(C4H4N2)(C2I2F4) in P-1, triclinic
functional: r2SCAN+rVV10
volume: 14 Å³/atom
experimental value: volume = 15.10 Å³/atom (180 K, diffraction)

Na2TlPO4 in I-42m, tetragonal
functional: DSH
calculated band gap: 6.2 eV

La3Sb2Se in Immm, orthorhombic
functional: r2SCAN+rVV10
G-modulus: 35.3 GPa
modulus of elasticity: 89.1 GPa
negative ratio of transverse to axial strain: 0.26
theoretical density: 6.28 g cm⁻³
hydrostatic bulk modulus: 62.3 GPa
A^U: 1.7

BaBi2O4 (100) surface in C2/m, monoclinic, outermost layer Bi, subsurface O
functional: r2SCAN+rVV10
cleavage energy E_cl: 23.0 meV/Å²
direction-averaged surface stress (tensile positive): 0.1 N/m

Ca2ZnWN4 in Pmn21, orthorhombic
functional: DFT-r2SCAN
remark: elastically unstable
theoretical density: 5.29 g cm⁻³

MgTi2Co3 in P4/mmm, tetragonal
functional: DFT-r2SCAN
unscreened Drude plasma frequency ħω_p: 4.24 eV
position of the lowest plasmon resonance: 15.56 eV
solar absorptivity of the opaque material: 47 %
daylight transmittance of a 10 nm film: 18 %
energy width ΔE of the hyperbolic window: 0.00 eV
average interband ε₂ between 800 and 2500 nm: 17

WSSe in P-6m2, +1.2% shear strain between [1-100] and [0001]
functional: GFN1-xTB (tight binding)
remark: doubtful: it relaxed to a cell whose proportions differ from the given one's by over 8%; without LO-TO splitting
highest-frequency Γ mode without LO–TO splitting: 439 cm-1
experimental value: WSSe (P3m1): highest zone-centre phonon = 422 cm⁻¹ (film, 1 layer, 10 K, Raman)

Y3Ru2Sn7 in Cmmm, orthorhombic
functional: DFT-r2SCAN
unscreened Drude plasma frequency ħω_p: 3.34 eV
smallest eigenvalue of the unscreened plasma frequency tensor: 2.26 eV
position of the lowest plasmon resonance: 14.39 eV
solar absorptivity of the opaque material: 44 %
daylight transmittance of a 10 nm film: 24 %
energy width ΔE of the hyperbolic window: 0.00 eV

Bi2PdZrO6 in C2, monoclinic, interstitial oxygen
functional: r2SCAN with HSE06 band edges
remark: further charges may be stable
300 K emission peak width (FWHM) for capture of a CBM electron by the -1 charge state: 0.51 eV

AgMn2Te4 in Fd-3m, cubic
functional: r2SCAN+rVV10
Fermi-level DOS including spin-orbit effects: 0.42 per eV per atom

Ni2In2Ga in Immm
functional: DFT-r2SCAN
remark: metallic, and in good metals electrons carry most of the heat
Pugh's ratio B/G: 2.25
longitudinal sound velocity v_L: 4.60 km s⁻¹
transverse acoustic velocity: 2.43 km s⁻¹
Debye sound velocity v_D: 2.72 km s⁻¹
Debye characteristic temperature: 321 K
glass limit of κ_lat: 0.83 W/m-K

CsKCN2 in Cm, monoclinic
functional: DFT-r2SCAN
r2SCAN band gap without spin-orbit coupling: 3.30 eV